With DFT-PBEsol, we obtain for lithium hexafluoroarsenate(V) (R-3) a calculated band gap of 5.02 eV.

With DFT-HSE06, we obtain for the CuMnBiSe<sub>3</sub> (010) surface (P2<sub>1</sub>/m) (7.8 Å thick) (remark: not the ground state) a largest local spin magnetic moment μ<sub>spin</sub> of 4.514 μB.

With DFT-r2SCAN, we obtain for Sc<sub>3</sub>MgRh<sub>4</sub> (R-3m) a bulk modulus of 144 GPa.

Calculations on the L12 NbRu<sub>3</sub> (110) surface (top layer 2 Ru, then NbRu) with DFT-r2SCAN yield a vacuum work function of 4.33 eV.

With DFT-HSE06, we obtain for ZnSn<sub>2</sub>O<sub>5</sub> (Cmcm) a calculated band gap of 2.81 eV.

Calculations on Ca<sub>5</sub>Zn (P4/mmm) with DFT-r2SCAN yield an EFG V<sub>zz</sub> (Zn) of 0.25 ×10²¹ V/m², a Zn quadrupolar asymmetry parameter η<sub>Q</sub> of 0.00, a Zn quadrupolar coupling constant C<sub>Q</sub> (absolute value) of 0.745 MHz and a highest zero-field quadrupole resonance frequency of the Zn nuclei of 0.224 MHz.

Calculations on Zr<sub>4</sub>Al<sub>11</sub>Ge (Pmmm) with DFT-r2SCAN yield a calculated band gap of 0.00 eV.

Calculations on RbPbPS<sub>4</sub> (Pnma) with r2SCAN+rVV10 (remark: has imaginary modes) yield a most negative phonon frequency of -34 1/cm, a phonon cutoff frequency of 586 1/cm and a frequency of the uppermost LO branch as q → 0 of 585 1/cm.

With r2SCAN+rVV10, we obtain for C<sub>12</sub>H<sub>12</sub>N<sub>2</sub>O<sub>8</sub>S (P-1) an atomic volume of 9.3 Å³ per atom.

With r2SCAN+rVV10 on a learned potential's paths, we obtain for Sb migration by the vacancy mechanism in InGa7Sb8 (F-43m) (charge: -3, path: the easiest) a migration barrier of 2.04 eV.

With r2SCAN+rVV10, we obtain for C7H7ClCoN2O4 (C2/c) a site-resolved magnetic moment (Co) of 2.56 μB and a site-resolved magnetic moment (Cl) of 0.08 μB.

In the lab, Cs2P3 (Fmmm) shows a volume of 35.29 Å³/atom (diffraction). Calculations on Cs<sub>2</sub>P<sub>3</sub> (Fmmm) with DFT-PBEsol yield an atomic volume of 34.7 Å³ per atom.

With r2SCAN+U, we obtain for SrCuCo2F8 (Cmmm) a formation energy relative to the convex hull of 89 meV/atom and a D<sub>calc</sub> of 4.34 g/cc.

Calculations on Sc<sub>5</sub>AgSe<sub>8</sub> (F-43m) with DFT-PBEsol yield a Voigt-Reuss-Hill Poisson ratio ν<sub>VRH</sub> of 0.389, a longitudinal sound velocity v<sub>l</sub> (polycrystalline) of 4.318 km s⁻¹, a transverse sound velocity v<sub>t</sub> of the polycrystalline aggregate of 1.838 km s⁻¹ and a Debye temperature Θ<sub>D</sub> from the average sound velocity of 212.9 K.

With PET-MAD-S 1.6 (machine-learned potential), we obtain for LaScV<sub>2</sub>O<sub>8</sub> (I-4m2) an atomic volume of 13.5 Å³ per atom.

Calculations on Pd5Sn (C2/m) (+3% biaxial strain in the (010) plane) with r2SCAN+SOC yield an average DOS within approximately ±0.2 eV of the Fermi level of 0.646 states/eV per atom.

With r2SCAN+rVV10, we obtain for PtTe2 (P-3m1) an energy barrier for interlayer sliding of 7.90 meV Å⁻² and an interlayer sliding barrier (at the harder gap if there are two) of 7.90 meV Å⁻².

With DFT-r2SCAN, we obtain for Ti<sub>3</sub>IrN (Cmcm) an atomic volume of 13.4 Å³ per atom.

With r2SCAN+rVV10, we obtain for Gd<sub>2</sub>BiO<sub>2</sub>(103) deposited on BaGeO<sub>3</sub>(001) (remark: this method failed a lab check: work of separation) an ideal work of separation (W<sub>sep</sub>) of 0.94 J/m².

With DFT-r2SCAN, we obtain for Rh<sub>6</sub>In<sub>5</sub>Al (Cmmm) an unscreened plasma energy of the conduction electrons of 4.75 eV, a minimum principal-axis bare plasma energy ħω_p,min of 4.67 eV, an energy of the lowest-lying plasmon of 16.47 eV, a total solar absorptance of an opaque surface of 47 %, a T<sub>vis</sub> of a 10 nm film of 31 % and a width of the hyperbolic region of 0.00 eV.

With PET-OMat-S+D3(BJ) (machine-learned potential), we obtain for MgHgCd<sub>2</sub>Se<sub>4</sub> (I-4) (superlattice with a 1 + 1 repeat) a bulk modulus of 49 GPa.

With DD-RSH-CAM, we obtain for a lithium substitutional on zinc (LiZn) in Sr<sub>2</sub>Zn<sub>2</sub>O<sub>2</sub>SeS (P3m1) (1c position, (x, y, z) = (2/3, 1/3, 0.26)) (remark: further charges may be stable) an ε(0/-1) − E<sub>v</sub> of 0.78 eV and an E<sub>c</sub> − ε(0/-1) of 3.22 eV.

With DFT-r2SCAN, we obtain for Y3Pd4In4 (Immm) an optical absorption per unit volume of a small spherical particle in water between 400 and 700 nm of 20 μm²/μm³ and an optical absorption per unit volume of a small spherical particle in water between 700 and 1350 nm of 5.9 μm²/μm³.

With DFT-r2SCAN, we obtain for La<sub>2</sub>Ni<sub>2</sub>GeP (P-6m2) a D(E<sub>F</sub>) of 0.50 per eV per atom.